Crystal; Space group; Case; Method; Result; experiment
Ga7Hf; Fm-3m, cubic; Sn substituting for Ga (next to 12 Ga), 1 in 28; r2SCAN meta-GGA; "cell length a 8.259 Å; average bond length at the dopant site (12 nearest neighbors) 3.014 Å; lattice volume change on a per-atom basis 1.487 %"; -
Bi2Ti4Sb5As; Amm2, orthorhombic; -1.2% biaxial strain in the (010) plane; r2SCAN meta-GGA; "cell length a 5.771 Å; lattice parameter b 9.553 Å; c lattice constant 9.313 Å; theoretical density 8.365 g/cm^3; avg. NN distance rNN 2.866 Å; minimum distance from Bi to its nearest neighbors 2.809 Å"; -
Bi4Cd5Sr; P-3m1, trigonal; -1% uniaxial strain along [11-20]; r2SCAN meta-GGA; "cell length a 4.769 Å; c lattice constant 15.86 Å; theoretical density 7.963 g/cm^3; avg. NN distance rNN 3.047 Å; minimum distance from Cd to its nearest neighbors 2.973 Å; d_max from Cd to its first coordination shell 3.328 Å"; -
SnIn4O8; C2/m, monoclinic; -; r2SCAN meta-GGA; "cell length a 13.21 Å; lattice parameter b 3.337 Å; c lattice constant 10.35 Å; theoretical density 6.268 g/cm^3; avg. NN distance rNN 2.052 Å; lattice parameter β (conventional cell) 125.0 deg"; -
CrP2Se6; R3; -; r2SCAN+rVV10; "cell length a 6.157 Å; c lattice constant 19.95 Å; theoretical density 4.470 g/cm^3; avg. NN distance rNN 2.233 Å; minimum distance from P to its nearest neighbors 2.185 Å; d_max from P to its first coordination shell 2.201 Å"; -
ordered Mg0.5Hg0.5S; P1, triclinic; -; r2SCAN meta-GGA; "cell length a 4.114 Å; lattice parameter b 7.047 Å; c lattice constant 7.103 Å"; -
CoFe6Mn; I4/mmm, tetragonal; Ru substituting for Fe (next to 8 Fe), 1 in 24; DFT (PBEsol); "cell length a 5.589 Å; c lattice constant 5.632 Å; average bond length at the dopant site (8 nearest neighbors) 2.463 Å; lattice volume change on a per-atom basis 1.215 %"; -
Ni2GeO4; Fd-3m; Cl substituting for O, 1 in 32; r2SCAN meta-GGA; "cell length a 8.280 Å; average distance from the impurity site to its closest neighbour 2.283 Å; lattice volume change on a per-atom basis 2.119 %"; -
Y3PSb2; I4/mmm; -; r2SCAN meta-GGA; "cell length a 4.282 Å; c lattice constant 18.07 Å; theoretical density 5.423 g/cm^3; avg. NN distance rNN 2.929 Å; Sb–neighbour distance averaged over the 6 closest atoms 3.059 Å"; -
Ga3Co4Ge; P4/mmm, tetragonal; Ni substituting for Co (8-fold site), 1 in 16; DFT (PBEsol); "cell length a 2.850 Å; c lattice constant 11.44 Å; average bond length at the dopant site (8 nearest neighbors) 2.478 Å; lattice volume change on a per-atom basis 0.288 %"; -
Al3Fe2Mn; Cmmm, orthorhombic; at 8 GPa; DFT (PBEsol); "cell length a 3.969 Å; lattice parameter b 11.98 Å; c lattice constant 2.872 Å; theoretical density 6.020 g/cm^3; avg. NN distance rNN 2.428 Å; minimum distance from Mn to its nearest neighbors 2.450 Å"; -
GeSi5C5Sn; Pmm2; -; r2SCAN meta-GGA; "cell length a 3.236 Å; lattice parameter b 3.246 Å; c lattice constant 14.37 Å; theoretical density 4.312 g/cm^3; avg. NN distance rNN 1.966 Å"; -
MoCrC2; P-3m1; Ni substituting for Cr (site 1 of 2), 1 in 8; r2SCAN meta-GGA; "cell length a 5.684 Å; c lattice constant 5.432 Å; average bond length at the dopant site (6 nearest neighbors) 2.144 Å; lattice volume change on a per-atom basis 0.202 %"; -
NbBa2O4; I4/mmm, tetragonal; -; r2SCAN meta-GGA; "cell length a 4.100 Å; c lattice constant 13.40 Å; theoretical density 6.363 g/cm^3; avg. NN distance rNN 2.232 Å"; -
Mo2WNb; F-43m, cubic; -; r2SCAN meta-GGA; "cell length a 6.374 Å; theoretical density 12.02 g/cm^3; avg. NN distance rNN 2.760 Å"; -
Sn2Ni3CuSb; Cm, monoclinic; -; DFT (PBEsol); "cell length a 11.84 Å; lattice parameter b 3.977 Å; c lattice constant 5.114 Å; theoretical density 8.684 g/cm^3; avg. NN distance rNN 2.503 Å; lattice parameter β (conventional cell) 108.0 deg"; -
Ba2ZrGeO6; I4/mmm; -; HSE06 hybrid DFT; "cell length a 5.703 Å; c lattice constant 8.066 Å; theoretical density 6.767 g/cm^3; avg. NN distance rNN 2.133 Å"; -
NSe; C2/c, monoclinic; -; r2SCAN+D3(BJ); "cell length a 9.709 Å; lattice parameter b 9.763 Å; c lattice constant 6.364 Å; theoretical density 4.224 g/cm^3; avg. NN distance rNN 1.786 Å; lattice parameter β (conventional cell) 104.2 deg"; a = 9.65, b = 9.73, c = 6.47 Å (on the paper's own axes), density 4.2 g/cm³ (monoclinic)
Ga4Te2SeS; Pm, monoclinic; -; HSE06+D3; "cell length a 6.693 Å; lattice parameter b 3.899 Å; c lattice constant 8.581 Å; theoretical density 4.896 g/cm^3; avg. NN distance rNN 2.462 Å; lattice parameter β (conventional cell) 102.3 deg"; -
dipotassium magnesium dicarbonate (K2Mg(CO3)2); R-3m, rhombohedral; -; vdW-DF-cx; "cell length a 5.180 Å; c lattice constant 17.103 Å"; a = 5.155, c = 17.31 Å (298 K, synchrotron powder XRD)
ScNi4Cu; F-43m; at 6 GPa; r2SCAN meta-GGA; "cell length a 6.574 Å; theoretical density 8.024 g/cm^3; avg. NN distance rNN 2.449 Å; minimum distance from Ni to its nearest neighbors 2.311 Å; d_max from Ni to its first coordination shell 2.338 Å; relative change in volume ΔV/V0 -3.149 %"; -
SnLa2SrO6; R3, rhombohedral; -; HSE06 hybrid DFT; "cell length a 5.959 Å; c lattice constant 15.38 Å; theoretical density 6.112 g/cm^3; avg. NN distance rNN 2.188 Å; La–neighbour distance averaged over the 6 closest atoms 2.427 Å"; -
Fe5Si3; I4/mcm, tetragonal; Ga substituting for Si (next to 8 Fe and 2 Si), 1 in 12; DFT (PBEsol); "cell length a 8.771 Å; c lattice constant 4.563 Å; average bond length at the dopant site (10 nearest neighbors) 2.388 Å; lattice volume change on a per-atom basis 0.916 %"; -
C15 Al2Sc; Fd-3m, cubic; -; optB88-vdW; cell length a 7.568 Å; a = 7.58 Å (Cu2Mg type)